{"formula": "SrFe7O12", "sg": "Im-3", "xc": "MACE-MPA-0 (machine-learned potential)", "average volume per atom [Å³/atom]": 10.9}
{"formula": "Fe3Ni12Rh", "sg": "#123", "xc": "r2SCAN meta-GGA", "average volume per atom [Å³/atom]": 11.0}
{"formula": "Co2VO3(PO4)", "sg": "#8", "xc": "r2SCAN+U", "average volume per atom [Å³/atom]": 11.4}
{"formula": "Nb2W2CN2", "sg": "#5", "case": "Imm2 site ordering", "xc": "DFT (PBEsol)", "average volume per atom [Å³/atom]": 11.4}
{"formula": "Lu4S", "sg": "#166", "xc": "r2SCAN+SOC", "average volume per atom [Å³/atom]": 26.0}
{"formula": "SiBr4", "sg": "#121", "xc": "rVV10", "average volume per atom [Å³/atom]": 32.6, "experiment": "SiBr4 (P21/c): volume 33.91 Å³/atom (147 K, diffraction)"}
{"formula": "VCo2Pb", "sg": "#225", "xc": "DFT-LDA", "average volume per atom [Å³/atom]": 13.3}
{"formula": "Sr3La3Sn4", "sg": "#38", "xc": "r2SCAN meta-GGA", "average volume per atom [Å³/atom]": 35.1}